rock-salt NaCl in Fm-3m was studied in PBE, where its shear modulus (Hill average) equals 14.26 GPa, its Young's modulus (Hill average) equals 35.64 GPa, its elastic constant C11 equals 47.60 GPa, its elastic constant C12 equals 11.82 GPa and its elastic constant C44 equals 12.25 GPa. As measured, it has a shear modulus of 14.71 GPa (300 K, isotropic average from single-crystal constants), a Young's modulus of 40 GPa (polycrystal, hot forged), a C11 of 49 GPa (rock-salt, 298 K), a C12 of 13 GPa (single crystal, 300 K, adiabatic, ultrasonic) and a C44 of 12.6 GPa (single crystal, 298 K, adiabatic).
InGa2P2As in P3m1 was studied in MACE-MPA-0 (machine-learned potential), where its shear modulus (Hill average) equals 33.97 GPa, its Young's modulus (Hill average) equals 87.32 GPa, its elastic constant C11 equals 119.5 GPa, its elastic constant C12 equals 44.94 GPa, its elastic constant C13 equals 37.88 GPa and its elastic constant C33 equals 129.7 GPa.
Within LDA, delafossite copper aluminum oxide in R-3m is found to have a shear modulus (Hill average) of 86.93 GPa, a Young's modulus (Hill average) of 227.6 GPa, an elastic constant C11 of 321.2 GPa, an elastic constant C12 of 85.16 GPa and an elastic constant C13 of 108.2 GPa.
Within PBE+D3(BJ), silicon carbide in Cmmm (shear strain of +2.25% between the [010] and [100] directions) is found to have a shear modulus (Hill average) of 56.28 GPa, a Young's modulus (Hill average) of 145.7 GPa, an energy relative to the unstrained cell of 0.271 meV/atom, a shear stress of 0.292 GPa and a Poisson's ratio (Hill average) of 0.294. As measured, unstrained SiC (hexagonal (α), P63mc) has a shear modulus of 168.3 GPa (293 K). As measured, unstrained SiC (hexagonal, P63mc) has a Young's modulus of 400 GPa (single crystal, whisker). As measured, unstrained SiC (phase not stated) has a Poisson's ratio of 0.19 (bulk value).
Within PBEsol, wurtzite GaN in P63mc is found to have a shear modulus (Hill average) of 106.9 GPa, a Young's modulus (Hill average) of 270.1 GPa, an elastic constant C11 of 345.2 GPa, an elastic constant C12 of 129.7 GPa and an elastic constant C13 of 94.11 GPa. Measurements on it find a shear modulus of 123 GPa (isotropic average of measured elastic constants), a Young's modulus of 320 GPa, a C11 of 374 GPa (wurtzite), a C12 of 141 GPa (wurtzite, 300 K) and a C13 of 106 GPa (wurtzite, single crystal, bulk).
HgTe in F-43m was studied in PBEsol, where its shear modulus (Hill average) equals 13.99 GPa, its Young's modulus (Hill average) equals 37.78 GPa, its elastic constant C11 equals 52.57 GPa, its elastic constant C12 equals 37.02 GPa, its elastic constant C44 equals 20.72 GPa and its Poisson's ratio (Hill average) equals 0.351. Experimentally, it has a shear modulus of 14.7 GPa, a Young's modulus of 39.4 GPa (290 K, Hill average from single-crystal stiffnesses), a C11 of 53.61 GPa (single crystal, 298 K), a C12 of 36.76 GPa (single crystal, 290 K, ultrasonic), a C44 of 20.4 GPa (single crystal, 290 K) and a Poisson's ratio of 0.344 (isotropic average of measured elastic constants).
Within SevenNet-0 (machine-learned potential), AgCuSn2 in P-3m1 is found to have a shear modulus (Hill average) of 11.12 GPa, a Young's modulus (Hill average) of 31.50 GPa, an elastic constant C11 of 83.21 GPa, an elastic constant C12 of 69.33 GPa, an elastic constant C13 of 47.76 GPa and an elastic constant C33 of 79.39 GPa.
Within PET-OMAD-S (machine-learned potential), cubic diamond (carbon) (P = 8 GPa) is found to have a shear modulus (Hill average) of 484.8 GPa, a Young's modulus (Hill average) of 1074 GPa, an elastic constant C11 of 1003 GPa, an elastic constant C12 of 183.0 GPa, an elastic constant C44 of 542.4 GPa and a Poisson's ratio (Hill average) of 0.108. Experimentally, C (cubic, Fd-3m) at ambient pressure has a C44 of 576 GPa (single crystal). Experimentally, C (diamond, Fd-3m) at ambient pressure has a shear modulus of 535.7 GPa (isotropic polycrystal average), a Young's modulus of 1141 GPa, a C11 of 1076 GPa (single crystal, 293 K, ultrasonic), a C12 of 124.5 GPa (300 K) and a Poisson's ratio of 0.07 (indenter).
ScTaMnCo in P4mm was studied in PET-OMat-S (machine-learned potential), where its shear modulus (Hill average) equals 70.34 GPa, its Young's modulus (Hill average) equals 183.0 GPa, its elastic constant C11 equals 286.9 GPa, its elastic constant C12 equals 110.4 GPa, its elastic constant C13 equals 82.08 GPa and its elastic constant C33 equals 261.4 GPa.
rock-salt CaO in Fm-3m was studied in LDA, where its shear modulus (Hill average) equals 86.95 GPa, its Young's modulus (Hill average) equals 213.0 GPa, its elastic constant C11 equals 260.9 GPa, its elastic constant C12 equals 63.13 GPa, its elastic constant C44 equals 79.78 GPa and its highest zone-centre vibration of the computed cell equals 393.1 cm⁻¹. Measurements on it find a shear modulus of 74 GPa (rock salt, 273 K, Hill average of single-crystal constants, ultrasonic pulse), a Young's modulus of 181 GPa (polycrystal, 273 K), a C11 of 219.4 GPa (Brillouin scattering), a C12 of 60 GPa (lime, single crystal, 298 K) and a C44 of 81 GPa (NaCl type, single crystal, 298 K, adiabatic).
SnGe in F-43m was studied in PBEsol, where its shear modulus (Hill average) equals 30.85 GPa, its Young's modulus (Hill average) equals 77.40 GPa, its elastic constant C11 equals 82.01 GPa, its elastic constant C12 equals 37.79 GPa and its elastic constant C44 equals 38.56 GPa.
TiMoGe in P3m1 was studied in PET-OMat-S (machine-learned potential), where its shear modulus (Hill average) equals 27.46 GPa, its Young's modulus (Hill average) equals 76.56 GPa, its elastic constant C11 equals 172.1 GPa, its elastic constant C12 equals 87.76 GPa, its elastic constant C13 equals 89.75 GPa and its elastic constant C33 equals 211.3 GPa.
MgGeO2 in R-3m was studied in PET-OMAD-S (machine-learned potential), where its shear modulus (Hill average) equals 108.0 GPa, its Young's modulus (Hill average) equals 256.2 GPa, its elastic constant C11 equals 264.4 GPa, its elastic constant C12 equals 69.21 GPa, its elastic constant C13 equals 50.88 GPa and its elastic constant C33 equals 358.4 GPa.
Within PET-OMAD-S (machine-learned potential), yttrium orthovanadate in I4_1/amd is found to have a shear modulus (Hill average) of 49.56 GPa, a Young's modulus (Hill average) of 132.3 GPa, an elastic constant C11 of 238.7 GPa, an elastic constant C12 of 49.78 GPa, an elastic constant C13 of 83.84 GPa and an elastic constant C33 of 306.4 GPa. When it is measured, the Young's modulus is 133 GPa, the C11 is 244.5 GPa (zircon, 300 K, ultrasonic), the C12 is 48.9 GPa, the C13 is 81.2 GPa and the C33 is 313.7 GPa (zircon, 300 K, ultrasonic).
Within PET-OMAD-S (machine-learned potential), InAl2P2As in I-4m2 is found to have a shear modulus (Hill average) of 34.42 GPa, a Young's modulus (Hill average) of 88.98 GPa, an elastic constant C11 of 126.8 GPa, an elastic constant C12 of 32.37 GPa, an elastic constant C13 of 55.83 GPa and an elastic constant C33 of 101.1 GPa.
ordered CdTe0.75Se0.25 in Cm was studied in PBEsol, where its shear modulus (Hill average) equals 13.65 GPa, its Young's modulus (Hill average) equals 37.07 GPa, its highest zone-centre vibration of the computed cell equals 169.5 cm⁻¹, its energy of mixing from CdSe and CdTe in the P63mc structure equals 11.08 meV/atom, its Poisson's ratio (Hill average) equals 0.357 and its longitudinal speed of sound in a polycrystal equals 3.261 km/s.
PtNi2Si6 in P-3m1 was studied in SevenNet-0 (machine-learned potential), where its shear modulus (Hill average) equals 13.89 GPa, its Young's modulus (Hill average) equals 40.48 GPa, its elastic constant C11 equals 169.2 GPa, its elastic constant C12 equals 146.6 GPa, its elastic constant C13 equals 149.4 GPa and its elastic constant C33 equals 191.8 GPa.
Within PET-OMAD-S (machine-learned potential), ordered Sc0.5Al0.5N in R-3m is found to have a shear modulus (Hill average) of 147.5 GPa, a Young's modulus (Hill average) of 363.4 GPa, an elastic constant C11 of 449.0 GPa, an elastic constant C12 of 127.2 GPa, an elastic constant C13 of 97.33 GPa and an elastic constant C33 of 488.4 GPa.
Within MACE-MPA-0 (machine-learned potential), ZnCSe3 in R-3c is found to have a shear modulus (Hill average) of 11.17 GPa, a Young's modulus (Hill average) of 30.58 GPa, an elastic constant C11 of 65.02 GPa, an elastic constant C12 of 39.62 GPa, an elastic constant C13 of 26.39 GPa and an elastic constant C33 of 46.58 GPa.
Within PET-OMAD-S (machine-learned potential), ordered In0.25Al0.75Sb in R3m is found to have a shear modulus (Hill average) of 26.28 GPa, a Young's modulus (Hill average) of 66.83 GPa, an elastic constant C11 of 89.63 GPa, an elastic constant C12 of 30.89 GPa, an elastic constant C13 of 25.56 GPa and an elastic constant C33 of 95.12 GPa.
rhombohedral Bi in R-3m (at 1 GPa) was studied in PBEsol, where its shear modulus (Hill average) equals 17.36 GPa, its Young's modulus (Hill average) equals 46.19 GPa, its elastic constant C11 equals 84.33 GPa, its elastic constant C12 equals 33.97 GPa, its elastic constant C13 equals 33.17 GPa and its elastic constant C33 equals 51.21 GPa. Measurements on Bi (R-3m) at ambient pressure find a shear modulus of 12 GPa (cast), a Young's modulus of 31.7 GPa (298 K), a C11 of 63.5 GPa (single crystal, 300 K), a C13 of 24.4 GPa (295 K, quoted from Pace et al.) and a C33 of 40.4 GPa (4.2 K, ultrasonic pulse echo). Measurements on Bi (α-As type, R-3m) at ambient pressure find a C12 of 24.5 GPa.
Within PET-OMAD-S+D3(BJ) (machine-learned potential), CsRbPdBr6 in F-43m is found to have a shear modulus (Hill average) of 10.21 GPa, a Young's modulus (Hill average) of 26.09 GPa, an elastic constant C11 of 28.37 GPa, an elastic constant C12 of 15.19 GPa, an elastic constant C44 of 13.68 GPa and a highest zone-centre vibration of the computed cell of 261.0 cm⁻¹.
InAl2NAs2 in I-4m2 was studied in PET-OMat-S+D3(BJ) (machine-learned potential), where its shear modulus (Hill average) equals 34.44 GPa, its Young's modulus (Hill average) equals 91.21 GPa, its elastic constant C11 equals 149.5 GPa, its elastic constant C12 equals 60.15 GPa, its elastic constant C13 equals 70.65 GPa and its elastic constant C33 equals 93.69 GPa.
hexagonal gallium phosphide was studied in PBEsol, where its shear modulus (Hill average) equals 52.03 GPa, its Young's modulus (Hill average) equals 129.5 GPa, its elastic constant C11 equals 160.6 GPa, its elastic constant C12 equals 53.74 GPa and its elastic constant C13 equals 36.11 GPa. When GaP (F-43m) is measured, the shear modulus is 55.3 GPa (isotropic average of measured elastic constants) and the Young's modulus is 140 GPa.
Within PBEsol, InBN2 in P-4m2 ((110) plane strained biaxially by +1%) is found to have a shear modulus (Hill average) of 113.8 GPa, a Young's modulus (Hill average) of 289.3 GPa, an energy relative to the unstrained cell of 2.030 meV/atom, a mean in-plane stress, positive in tension of 3.475 GPa and a Poisson's ratio (Hill average) of 0.271.
ordered Mg0.25Zn0.75Te in P-43m was studied in PET-OMAD-S (machine-learned potential), where its shear modulus (Hill average) equals 19.70 GPa, its Young's modulus (Hill average) equals 51.51 GPa, its highest zone-centre vibration of the computed cell equals 266.6 cm⁻¹, its energy of mixing from ZnTe and MgTe in the F-43m structure equals 14.00 meV/atom, its Poisson's ratio (Hill average) equals 0.307 and its longitudinal speed of sound in a polycrystal equals 3.700 km/s.
wurtzite magnesium selenide was studied in PET-OMAD-S (machine-learned potential), where its shear modulus (Hill average) equals 11.25 GPa, its Young's modulus (Hill average) equals 31.34 GPa, its elastic constant C11 equals 66.30 GPa, its elastic constant C12 equals 47.54 GPa, its elastic constant C13 equals 35.42 GPa and its elastic constant C33 equals 70.10 GPa.
Within PBEsol, zincblende zinc oxide (P = 6 GPa) is found to have a shear modulus (Hill average) of 33.39 GPa, a Young's modulus (Hill average) of 94.13 GPa, an elastic constant C11 of 193.2 GPa, an elastic constant C12 of 163.2 GPa and an elastic constant C44 of 56.67 GPa. When ZnO (hexagonal, P63mc) at ambient pressure is measured, the Young's modulus is 122 GPa (293 K, polycrystal average from single-crystal data). When ZnO (zincite, P63mc) at ambient pressure is measured, the shear modulus is 46.8 GPa (298 K, isotropic average).
zincblende Si0.5Ge0.5 in F-43m was studied in PBEsol, where its shear modulus (Hill average) equals 56.22 GPa, its Young's modulus (Hill average) equals 137.0 GPa, its energy of mixing from Si and Ge in the Fd-3m structure equals 26.44 meV/atom, its Poisson's ratio (Hill average) equals 0.219, its longitudinal speed of sound in a polycrystal equals 6.334 km/s and its transverse speed of sound in a polycrystal equals 3.801 km/s.
Within PET-OMAD-S (machine-learned potential), alpha-lithium oxide is found to have a shear modulus (Hill average) of 69.39 GPa, a Young's modulus (Hill average) of 160.8 GPa, an elastic constant C11 of 203.7 GPa, an elastic constant C12 of 15.98 GPa, an elastic constant C44 of 56.59 GPa and a Poisson's ratio (Hill average) of 0.159. Measurements on it find a Young's modulus of 140 GPa (ceramic), a C11 of 202 GPa (300 K, inelastic neutron scattering), a C12 of 21.5 GPa (300 K, inelastic neutron scattering) and a C44 of 59 GPa (300 K, inelastic neutron scattering).
Within EAM (force field), AgAl6 in R-3 is found to have a shear modulus (Hill average) of 26.17 GPa, a Young's modulus (Hill average) of 71.50 GPa, an elastic constant C11 of 125.8 GPa, an elastic constant C12 of 71.90 GPa, an elastic constant C13 of 69.03 GPa and an elastic constant C33 of 130.1 GPa.
K4HBr3 in Pm-3m was studied in PET-OMAD-S (machine-learned potential), where its shear modulus (Hill average) equals 8.87 GPa, its Young's modulus (Hill average) equals 22.34 GPa, its highest zone-centre vibration of the computed cell equals 315.1 cm⁻¹, its Poisson's ratio (Hill average) equals 0.259, its longitudinal speed of sound in a polycrystal equals 3.328 km/s and its transverse speed of sound in a polycrystal equals 1.897 km/s.